First-principles data

| crystal | space group | case | experiment | method | calculated VBM–CBM gap [eV] |
|---|---|---|---|---|---|
| LuOI | P4/nmm, No. 129 | - | - | HSE06+D3 | 4.21 |
| rock-salt BaS | Fm-3m | at 3 GPa | BaS (Fm-3m) at ambient pressure: band gap = 4.0 eV | GW (G0W0@LDA) | 3.50 |
| InAl3Sb4 | R3m, No. 160 | - | - | B3LYP | 1.82 |
| AgTeO2(NO3) | Pbcn, No. 60 | - | - | G0W0 with spin-orbit coupling | 3.88 |
| Rb2Cd3O4 | C2/c | - | - | r2SCAN | 1.17 |
| Fe3V5O12 | R3 | - | - | r²SCAN+U | 0.30 |
| Ba2PbO4 | I4/mmm, No. 139 | - | optical gap = 1.45 eV (from a Tauc plot, at an unstated temperature, by diffuse reflectance, on a powder) | HSE06+D3 | 2.66 |
| Rb2GeS3 | C2/m, No. 12 | - | - | HSE06 | 3.41 |
| COS | R3m | - | - | HSE06 | 5.91 |
| LaRu2 | P6_3/mmc, No. 194 | - | LaRu2 (Fd-3m): band gap = 0 eV (a metal, no gap) | PBE | 0.00 |
| Th4N4Se3 | Amm2, No. 38 | - | - | GW (G0W0@r²SCAN) | 2.16 |
| OsZn2H6 | Fm-3m, No. 225 | - | - | r2SCAN | 2.46 |
| rock-salt KBr | Fm-3m | - | band gap = 7.4 eV (rock salt, mostly low-temperature values) | r²SCAN+D3(BJ) | 5.17 |
| 3R-CaGe2 | - | - | - | r2SCAN | 0.00 |
| K2AuP | Cmcm | - | - | PBEsol | 0.83 |
| Pt3Cu | P-6m2 | on the lattice of Ru3Cu | - | PBEsol | 0.00 |
| BiTeI | F-43m, No. 216 | - | BiTeI (trigonal layered ambient-pressure phase, P3m1): band gap = 0.38 eV | HSE06 | 2.19 |
| graphite (C) | P6_3/mmc, No. 194 | - | band gap = 0.0 eV (graphite, 0 K) | HSE03 | 0.00 |
| CsCl-type NiMn | - | (001) in-plane biaxial strain of -2% | unstrained NiMn (L1_0, P4/mmm): band gap = 0 eV (a metal, no gap) | PBE | 0.00 |
| Zn5S2Se2Te | I-4m2, No. 119 | - | - | PBEsol | 1.09 |
| zinc blende BP | F-43m, No. 216 | - | band gap = 2.0 eV (300 K) | LDA | 1.15 |
| ScTa2C2 | R-3m, No. 166 | - | - | r2SCAN | 0.00 |
| Pd4As2Se7 | P1 | - | - | HSE06 | 1.67 |
| Cd2ZnS2Se | P3m1, No. 156 | - | - | HSE06@PBE | 1.43 |
| Hg3ZnTe2Cl4 | P6_3mc, No. 186 | - | - | HSE06 | 4.02 |
| KO3Cl phase II | R3m | - | KO3Cl (P21/m): band gap = 8.0 eV (reflection and photoemission yield spectra) | r2SCAN | 5.59 |
| Co2TeSe | Pmmn | - | - | r²SCAN+rVV10 | 0.00 |
| antifluorite Li2Se | Fm-3m, No. 225 | +2% uniaxial deformation along [111] | - | GLLB-SC | 5.23 |
| HfSiC2 | P3m1 | - | - | LDA (VWN) | 1.18 |
| ScPt4Ag4 | I4/mmm | - | - | PBE | 0.00 |
| CrO | P4/mbm, No. 127 | - | - | r²SCAN+U | 1.51 |
| Cs3GaF6 | I4/m, No. 87 | - | - | HSE06 | 8.17 |